DFT results

compound  space group  case  functional  result  lab value
α-strontium bromide  -  -  r2SCAN  volume 32.6 Å^3/atom  volume = 32.22 Å³/atom (diffraction)
CsTbSiS4  P212121  -  r²SCAN and r²SCAN+rVV10  total (electronic + ionic) dielectric constant 8.9  -
SrEuCl2F2  P4mm  -  r2SCAN  electron effective mass in the ab plane 0.51 m_e; m_e* along c 1.0 m_e  -
LaPt4Al3  R-3m  (11-20) biaxial strain, ε = +1.5%  PBEsol  lowest zone-centre optic mode frequency (negative when imaginary) 62.59 cm-1  -